First-principles data

| formula | space group | case | experimental value | method | volume [Å³/atom] |
|---|---|---|---|---|---|
| K2MgZrS4 | P2/m | - | - | vdW-DF3-opt1 | 22.4 |
| BeCdO2 | I-42d | - | - | PET-MAD-S 1.6 (machine-learned potential) | 10.4 |
| K2CdGe | Cmcm | - | - | SevenNet-0 (machine-learned potential) | 34.4 |
| tantalum arsenide (TaAs) | P63/mmc | - | - | r²SCAN | 17.3 |
| Hf2NiRh | P4/mmm | - | - | r2SCAN-L | 16.6 |
| cesium lead bromide (CsPbBr3) | Cmcm | - | CsPbBr3 (Pnma): volume 39.66 Å³/atom (293 K, diffraction) | GGA-PBEsol | 37.2 |
| SnNb2O7 | Pnma | - | - | r2SCAN+rVV10 | 12.1 |
| FePd2Cu | P4/mmm | - | - | EAM (force field) | 13.4 |
| Sc7N | R-3m | - | - | r²SCAN | 21.8 |
| CsBiHgTe3 | Cmcm | - | - | r2SCAN+rVV10 | 37.2 |
| Co2Au10InSn3 | Cm | (110)-layered antiferromagnetic order | - | GGA-PBEsol | 17.6 |
| Ba3Zn3Bi4 | I-43d | - | - | r²SCAN | 31.2 |
| wurtzite boron phosphide | - | - | BP (F-43m): volume 11.68 Å³/atom (diffraction) | r²SCAN | 11.7 |
| NbV3Au4 | I4/mmm | - | - | HSE06 | 17.0 |
| Cs2MoI6 | P-3m1 | - | - | r²SCAN | 43.3 |
| tetradymite-type Sb2SeTe2 | - | P = 2 GPa | Sb2SeTe2 (R-3m) at ambient pressure: volume 30.32 Å³/atom (302 K, diffraction) | r2SCAN+D3(BJ) | 29.3 |